Computed values

Q: What does r2SCAN give for beta-V3S?
A: The shear modulus of elasticity is 101 GPa, the Young modulus is 262 GPa, the negative ratio of transverse to axial strain is 0.30, the ρ is 6.17 g cm⁻³, the modulus of hydrostatic compression is 214 GPa and the universal anisotropy is 0.22.

Q: What does PBEsol give for ZnInGe3 (space group Cm)?
A: The lowest ω_opt(Γ) (< 0 if imaginary) is 39.04 cm^-1.

Task: estimate the PBEsol result for Rb2CdPb (space group Cmcm).
Answer: ρ 4.921 g cm⁻³, nearest-neighbor distance averaged over all atoms 3.356 Å, a-axis lattice constant 11.39 Å, b 8.712 Å, length of lattice vector c 6.673 Å and average Rb-site bond length (15 nearest neighbors) 4.155 Å

Task: estimate the r2SCAN+rVV10 result for ZrMo2O8(0001) surface (space group P-3m1) (outermost layer O, subsurface Mo, from the bulk band edges).
Answer: E_vac − E_CBM 5.54 eV

Task: estimate the r2SCAN result for LiScNiPb (space group F-43m).
Answer: electron DOS effective mass 5.1 m_0, N_C (300 K) 2.9e+20 cm⁻³, splitting between the lowest and second-lowest conduction bands 1.40 eV, m_h* 0.38 m_0, hole density-of-states effective mass 2.3 m_0 and 300 K effective density of valence-band states N_V 8.5e+19 cm⁻³

Q: What does r2SCAN give for GaTa3N4 (space group Pm-3m)?
A: The ρ is 13.04 g cm⁻³, the energy relative to competing phases is 552 meV/atom, the cohesive energy is 6.36 eV/atom and the DOS(E_F) is 0.50 per eV per atom.

Task: estimate the r2SCAN result for Ba3Ca4Ag4 (space group Immm).
Answer: imaginary part of the interband dielectric function at 0.5 eV 74, imaginary part of the interband dielectric function at 0.75 eV 45, imaginary part of the interband dielectric function at 1 eV 29, imaginary part of the interband dielectric function at 1.25 eV 20, imaginary part of the interband dielectric function at 1.5 eV 15 and imaginary part of the interband dielectric function at 2 eV 5.9

Task: estimate the PBEsol+DMFT result for Hf2TiSe4Te2 (space group Cm).
Answer: maximum long-time d-shell magnetic moment in the paramagnetic phase 0.121 μ_B, max. instantaneous d moment 1.481 μ_B and effective mass enhancement 1.097

Q: What does r2SCAN give for La4PdGe3 (space group Pmm2)?
A: The DOS at the Fermi level is 0.67 per eV per atom.

Task: estimate the r2SCAN result for Sr3Mg2Al7 (space group R-3m).
Answer: DOS at the Fermi level 0.40 per eV per atom

Q: What does r2SCAN give for KTlCaCl6 (space group P-31c)?
A: The r2SCAN band gap before spin-orbit correction is 3.05 eV.

Q: What does HSE06+SOC give for electron transport in ZnC4O4·2H2O (space group C2/c) (remark: The electrons are so heavy that they may hop rather than move in bands, which the calculation assumes)?
A: The Seebeck coefficient S at T = 600 K and doping concentration 1e+18 cm⁻³ is -829 μV/K, the Seebeck coefficient S at T = 600 K and doping concentration 1e+19 cm⁻³ is -631 μV/K, the Seebeck coefficient S at T = 600 K and doping concentration 1e+20 cm⁻³ is -432 μV/K and the Seebeck coefficient S at T = 600 K and doping concentration 1e+21 cm⁻³ is -232 μV/K.

Task: estimate the r2SCAN+U result for Cr2(PO4)(P2O7) (space group C2/c) (calculated at 300 K).
Answer: κ_lat 5.3 W/mK, isotopically pure κ_ph 5.3 W/mK, κ_lat (grain size 100 nm) 3.4 W/mK, lattice thermal diffusivity α_L 2.4 mm²/s, C_V/V 2.20 MJ/(m³ K) and heat-capacity-weighted relative anharmonic linewidth (% of phonon frequency) 1.6

Task: estimate the r2SCAN+rVV10 result for BiPtSe (space group P2_13).
Answer: ρ 11.83 g cm⁻³, energy relative to competing phases -32 meV/atom, cohesive energy 4.18 eV/atom and DOS(E_F) 0.46 per eV per atom

Q: What does r2SCAN give for Li2Cu2O(SO4)2 (space group P42)?
A: The electron DOS effective mass is 10 m_0, the N_C (300 K) is 7.9e+20 cm⁻³, the ΔE to next CB (same spin) is 0.04 eV, the m_h* is 11 m_0, the hole density-of-states effective mass is 10 m_0 and the 300 K effective density of valence-band states N_V is 8.1e+20 cm⁻³.

Task: estimate the LC-ωPBE result for Li2SiS3 (space group Cc).
Answer: Θ_D (elastic) 389.3 K

Q: What does r2SCAN give for LaCoSi3 (space group Cmmm)?
A: The Si 3p orbital occupancy per atom is 2.8 and the centroid of the occupied Si 3p PDOS (E_F = 0) is -3.24 eV.

Task: estimate the r2SCAN+rVV10 result for C10H10Cl2N2O8 (space group P2_1/c).
Answer: atomic volume 9.9 Å^3/atom

Q: What does HSE06 give for the Ga–La complex (Ga_Hf–La_Zr) in HfZrO4 (space group Pc) (ordered alloy) (remark: the host may rearrange around Ga_Hf–La_Zr(0); shallow levels aren't counted)?
A: The highest stable charge state is 0 e.

When MgGeO3 (Pbca) is measured, the static permittivity is 6.8 (polycrystal, microwave dielectric measurement).
Task: estimate the r2SCAN result for clinopyroxene MgGeO3 (space group C2/c).
Answer: static dielectric constant ε_0 8.1

Q: What does r2SCAN give for Hf3CuAu2Zn3 (space group P-62m)?
A: The imaginary part of the interband dielectric function at 3 eV is 13 and the imaginary part of the interband dielectric function at 5 eV is 9.4.

Q: What does r2SCAN+rVV10 with HSE06 band edges give for Sc2S3(001) deposited on CuSbS2(001)?
A: The valence band lineup (film measured from the substrate) is -0.64 eV and the conduction band lineup (film measured from the substrate) is -0.34 eV.

Q: What does PBEsol give for PuRu2Si2 (space group Fmmm) (biaxially strained by +2.4% in the (001) plane) (remark: not the ground state)?
A: The net magnetic moment μ is 0.00 μB/atom.

Task: estimate the r2SCAN result for Tb3Au3Ga8 (space group Immm).
Answer: Ga 4p orbital occupancy per atom 2.3 and centroid of the occupied Ga 4p PDOS (E_F = 0) -4.10 eV